## MnTa2Se2S4 in Cc
r2SCAN+rVV10 results
DOS(EF): 0.52 per eV per atom

## MnFeSi in P3m1
r2SCAN meta-GGA results
reflectance at 450 nm: 52 %
reflectance at 550 nm: 53 %
reflectance at 633 nm: 50 %
reflectance at 650 nm: 50 %

## Ag4CuF5 in I4/m
r2SCAN meta-GGA results
4d-projected local density of states at the Fermi level per eV per silver atom: 0.048
3d-projected local density of states at the Fermi level per eV per copper atom: 0.79
2p-projected local density of states at the Fermi level per eV per fluorine atom: 0.080

## Hf4AgZn in P4/mmm
r2SCAN meta-GGA results
elastic stiffness constant C11: 201 GPa
elastic stiffness constant C12: 59.2 GPa
elastic stiffness constant C13: 99.0 GPa
elastic stiffness constant C33: 157 GPa
elastic stiffness constant C44: 96.0 GPa
elastic stiffness constant C66: 58.6 GPa

## CsK2BAs2 in C2/c
r2SCAN+rVV10 results
B–As nearest-neighbor distance: 1.87 Å
K–B nearest-neighbor distance: 3.14 Å
Cs–B nearest-neighbor distance: 3.44 Å

## Sr3Ta6Si4O26 in P-62m
r2SCAN meta-GGA results
V/N: 13.5 Å3/atom
experiment: volume 13.47 Å³/atom (diffraction)

## chalcopyrite silver gallium sulfide in I-42d
r2SCAN meta-GGA results
longitudinal elastic wave velocity: 4.50 km/s
transverse elastic wave velocity: 2.07 km/s
T_Debye: 247 K
experiment: Debye temperature 255 K (single crystal)

## La2Ir4Sn3Sb in P-4m2
r2SCAN meta-GGA results
La 5d PDOS per atom integrated over occupied states: 2.1
La 5d-band center vs. EF (occupied states): -2.60 eV
La 4f PDOS per atom integrated over occupied states: 0.2
La 4f-band center vs. EF (occupied states): -1.79 eV
Ir 5d PDOS per atom integrated over occupied states: 8.2
Ir 5d-band center vs. EF (occupied states): -2.72 eV

## Sc3SbP in Pmmn
r2SCAN meta-GGA results
shear modulus: 40.7 GPa
Young's modulus (Y): 105 GPa
ν: 0.29
theoretical density: 4.37 g/cm^3
incompressibility K: 83.6 GPa
universal elastic anisotropy (AU): 1.5

## Li2BeO2 in Ibam
r2SCAN meta-GGA results
formation energy: -2.37 eV/atom

## MoNi3 in Pm-3n
LDA (VWN) results
remark: doubtful: it includes the strain energy of another functional's geometry
E − E(Pmmn): 69.01 meV/atom

## CsSnSbI6 in P312
r2SCAN+rVV10 results
V/N: 49.3 Å3/atom

## gallium niobate (GaNbO4) in C2/m, V_O, on the 4i (0.14, 0, 0.02) site
r2SCAN with HSE06 band edges results
trap level Et − Ev (+2/0): 3.40 eV
trap depth Ec − Et (+2/0): 1.72 eV
trap level Et − Ev (0/-1): 4.07 eV

## Ti2TaNb in F-43m
r2SCAN meta-GGA results
D(EF) with spin-orbit interaction: 1.23 per eV per atom
cohesive energy including spin-orbit coupling: 5.75 eV/atom

## Ba2LaNbO6 in R-3
GGA-PBEsol results
lowest zone-center optical phonon frequency (negative if imaginary): 31.21 cm-1

## CaAuZn in Imm2
r2SCAN meta-GGA results
D(EF) with spin-orbit interaction: 0.49 per eV per atom